Calculated properties

When Ca(BF4)2 (space group C2/m, monoclinic) is calculated with r2SCAN+rVV10, the volume is 10.5 Å³/atom. Experiment gives Ca(BF4)2 (Pbca) a volume of 12.56 Å³/atom (diffraction).
We ran HSE06 with spin–orbit coupling on the AlAs1−xPx (x = 0.125)/ZnS1−xTex (x = 0.625) heterojunction, (110) orientation, at the in-plane lattice constant of ZnSe0.9375Te0.0625 and found that its hole barrier from the first layer into the second is -0.268 eV, its calculated first layer's gap is 1.97 eV and its calculated second layer's gap is 1.92 eV.
We ran r²SCAN on Mn2Pd9Al (space group P4/mmm, tetragonal) and found that its plasma frequency is 3.66 eV, its rms Fermi velocity is 3.07 ×10⁵ m/s, its resistivity times mean free path is 13.5 ×10⁻¹⁶ Ω m², its lowest plasma frequency is 2.79 eV, its highest plasma frequency is 4.03 eV and its resistivity times mean free path along best axis is 11.3 ×10⁻¹⁶ Ω m².
We ran r²SCAN on RuTaO4 (space group I41md, tetragonal) and found that its interband ε2 (0.5 eV) is 9.9, its interband ε2 (0.75 eV) is 8.1, its interband ε2 (1 eV) is 10, its interband ε2 (1.25 eV) is 4.6, its interband ε2 (1.5 eV) is 1.3 and its interband ε2 (2 eV) is 0.66.
When WMo2Te6 (space group P-6m2, hexagonal) is calculated with r2SCAN+rVV10, the energy above hull is 22 meV/atom, the cohesive energy is 4.16 eV/atom, the density is 7.93 g/cm³ and the formation energy with spin-orbit coupling is -0.205 eV/atom.
We ran HSE06+BSE on BaNiO3 (space group P63mc, hexagonal) and found that its energy of the lowest bright exciton is 2.683 eV.
We ran r2SCAN+U on Ni5Te2O12 (space group C2, monoclinic) and found that its bulk modulus is 119 GPa.
When Y3NiLi2Al3 (space group P-62m) is calculated with TM, the density of states within about 0.2 eV of the Fermi level is 0.864 states/eV per atom, the spin polarisation near the Fermi level is -14.62 % and the largest spin moment on one atom is 0.131 μB.
We ran GGA-PBEsol on La3Te2S (space group C2/m) and found that its density of states within about 0.4 eV of the Fermi level is 0.646 states/eV per atom.
When C8H28Cl8N4O2Sn (space group P-1, triclinic) is calculated with r2SCAN+rVV10, the electrons per atom (filled shells, N 2p) is 3.6, the band centre from the valence band top (filled shells, N 2p) is -6.99 eV, the electrons per atom (filled shells, H 1s) is 0.6, the band centre from the valence band top (filled shells, H 1s) is -5.54 eV, the electrons per atom (filled shells, Sn 5s) is 1.1 and the band centre from the valence band top (filled shells, Sn 5s) is -7.60 eV.
When the (110) surface of NaGaCr2O8 (space group C2/m) (ending in half a plane of O over Cr, half a plane of O and 2 O, from the bulk band edges) is calculated with HSE, the surface electron affinity is 6.73 eV.
We ran r²SCAN on MgZnS2 (space group R3m) and found that its field gradient Vzz (Mg) is 0.072 ×10²¹ V/m², its field gradient's asymmetry (Mg) is 0.00, its quadrupole coupling size (Mg) is 0.347 MHz, its highest NQR line (Mg) is 0.104 MHz, its field gradient Vzz (Zn) is -0.52 ×10²¹ V/m² and its field gradient's asymmetry (Zn) is 0.00.
When Li5TcO5 (space group C2/m, monoclinic) is calculated with r²SCAN (remark: With all its spins parallel, the crystal lies 45 meV per spin above this order in r2SCAN, which is far less than in the model. So its spins don't follow the model, and none of these values can be relied on), the mean spins with what they induce (Tc) is 1.72 μB.
We ran r²SCAN on Ti8InSb2 (space group C2/m, monoclinic) and found that its elastic constant (C44) is 84.8 GPa, its elastic constant (C55) is 39.2 GPa, its elastic constant (C66) is 84.7 GPa, its elastic constant (C15) is -2.9 GPa, its elastic constant (C25) is 13.0 GPa and its elastic constant (C35) is 4.6 GPa.
When C12H9NOS2 (space group P21/c, monoclinic) (at 1 GPa) is calculated with r2SCAN+rVV10, the volume is 10.0 Å³/atom. Experiment gives C12H9NOS2 (P21/c) at ambient pressure a volume of 11.04 Å³/atom (100 K, diffraction).
When RhPt (space group R-3m, rhombohedral) is calculated with r²SCAN, the formation energy is -0.01 eV/atom.
When As3O2S3 (space group I4/mmm, tetragonal) is calculated with HSE, the calculated band gap is 0.19 eV.
We ran r²SCAN on Mn3ZnC2 (space group P63/mmc, hexagonal) and found that its magnetisation is 1.33 T and its spin polarisation at Fermi level is -25 %.
When MgCu2ZnO4 (space group C2, monoclinic) is calculated with r²SCAN, the density of states within about 0.4 eV of the Fermi level is 0.186 states/eV per atom, the spin polarisation near the Fermi level is -7.76 %, the largest spin moment on one atom is 0.643 μB and the energy relative to the Pmm2 order with 100% unlike pairs is -0.231 meV/atom.
We ran r²SCAN on La3ONSe2 (space group C2/m, monoclinic) and found that its field gradient Vzz (O) is -1.40 ×10²¹ V/m², its field gradient's asymmetry (O) is 0.45, its quadrupole coupling size (O) is 0.868 MHz, its highest NQR line (O) is 0.251 MHz, its field gradient Vzz (N) is -1.29 ×10²¹ V/m² and its field gradient's asymmetry (N) is 0.12.
We ran r²SCAN on CrPd6Te2 (space group I4mm, tetragonal) and found that its bulk modulus is 108 GPa.
We ran HSE on AgPtCl6 (space group C2/c, monoclinic) and found that its sizes of the largest moments within atomic spheres (Ag) is 0.41 μB and its sizes of the largest moments within atomic spheres (Cl) is 0.14 μB.
When Ca6As3P (space group P21/c, monoclinic) is calculated with r2SCAN+rVV10, the energy above hull is 55 meV/atom, the cohesive energy is 3.92 eV/atom and the density is 2.87 g/cm³.
We ran r2SCAN+rVV10 on C15H13BrN2 (space group P-1, triclinic) and found that its mean electron effective mass is 2.60 m_e.
When Na_K in moskvinite-(Y) (KNa2YSi6O15) is calculated with r2SCAN with HSE06 band edges, the unpaired electrons (charge +1) is 1 and the unpaired electrons (charge 0) is 0.00.
We ran r2SCAN+SOC on La2Rh3Zn(10-10) (space group P63/mmc, hexagonal) (4.8 Å film) and found that its work function is 2.63 eV.
We ran WC on Co3Ni (space group P-6m2, hexagonal) (-0.5% biaxial strain in the (0001) plane) and found that its density of states within about 0.2 eV of the Fermi level is 0.972 states/eV per atom, its mean Fermi velocity is 3.017 10⁵ m/s, its spin polarisation near the Fermi level is -68.45 % and its largest spin moment on one atom is 1.678 μB.
When the interface between Mo (110) and Ti-terminated CaTiO3 (010) is calculated with r2SCAN+rVV10 (remark: this method failed a lab check: a work of adhesion's change between two substrates), the work of separation is 2.08 J/m², the work of adhesion (at most twice the metal's surface energy) is 2.08 J/m² and the contact angle is 113 degrees.
We ran GAM on Al4As3Bi (space group P-43m) (remark: without LO-TO splitting) and found that its highest zone-center phonon frequency is 363 cm-1.
We ran r²SCAN on Li5Pd4As (space group P4/m) and found that its net magnetic moment is 0.00 μB/atom.
When Li2Pd(OH)6·2H2O (space group P21/c, monoclinic) is calculated with HSE, the calculated band gap is 4.11 eV.
We ran r2SCAN+U on LiFeGaF6 (space group P42nm, tetragonal) and found that its mean Bader basin volume (Li) is 3.0 Å³, its mean Bader basin volume (Fe) is 9.6 Å³, its mean Bader basin volume (Ga) is 6.5 Å³ and its mean Bader basin volume (F) is 13.3 Å³.